DFT results

Formula & Space group & Case & experiment & Method & Result \\
\hline
ZnTiN2 & Pna21 & (010) surface, ending in ZnTiN2 over ZnTiN2, pattern: 2 of 2 that end so & - & DFT (r2SCAN) & filled surface-state position with respect to the VB maximum 0.18 eV; bulk CBM minus lowest unoccupied surface-state energy 0.36 eV; half the trace of the surface stress tensor (tensile positive) 0.4 N/m \\
AgLa$_4$Ru & No. 216 & - & - & DFT (r2SCAN) & compression modulus 49 GPa \\
C$_{12}$H$_{10}$Cl$_2$Cu$_2$N$_2$ & No. 14 & - & - & r2SCAN+rVV10 & compression modulus 19 GPa \\
AlCu$_2$InTe$_4$ & No. 82 & (110) surface, outermost layer Te, subsurface CuAl, from the bulk band edges & - & r2SCAN+rVV10 & CBM depth below vacuum 3.95 eV \\
wolframite-type magnesium tungsten oxide & No. 13 & - & optical gap 4.17 eV (at an unstated temperature, by ultraviolet–visible spectroscopy, on a sample made by solid-state reaction) & r2SCANh & computed electronic band gap 4.70 eV \\
Mn$_2$NiPtSb$_2$ & No. 160 & - & - & DFT (r2SCAN) & plasma frequency 4.84 eV; RMS Fermi velocity 7.32 ×10⁵ m/s; ρ·λ 16.2 ×10⁻¹⁶ Ω m²; ω$_p$,min 4.45 eV; max. plasma freq. 5.02 eV; resistivity–mean free path product along the best axis 15.0 ×10⁻¹⁶ Ω m² \\
ErRe$_2$ & No. 194 & - & - & DFT (r2SCAN) & small-sphere absorption in water over the 400–700 nm range 13 μm²/μm³; small-sphere absorption in water over the 700–1350 nm range 3.3 μm²/μm³ \\
Ca$_2$OSb$_2$Sr$_2$ & No. 139 & for T = 300 K & - & r2SCAN+rVV10 & phonon frequency below which 50% of the heat is carried for a grain size of 100 nm 79 cm-1; phonon frequency below which 90% of the heat is carried for a grain size of 100 nm 211 cm-1 \\
Tl4As3Bi & Amm2 & - & - & PET-OMAD-S (machine-learned potential) & min. optical phonon freq. at Γ (imag. as negative) 12.74 cm-1 \\
Ag$_{15}$Al$_7$B$_8$GdHO$_{32}$ & No. 1 & - & - & DFT (r2SCAN) & shear elastic modulus 44 GPa; Young's modulus E 118 GPa \\
GeSiTi & No. 15 & Ge_Si–Si_Ge double antisite, charge: 0 & - & DFT (r2SCAN) & formation energy of a close antisite pair -0.05 eV \\
Cd$_5$HgSe$_3$Te$_3$ & No. 156 & - & - & PET-MAD-S 1.6+D3(BJ) (machine-learned potential) & mean atomic volume 31.5 Å^3/atom \\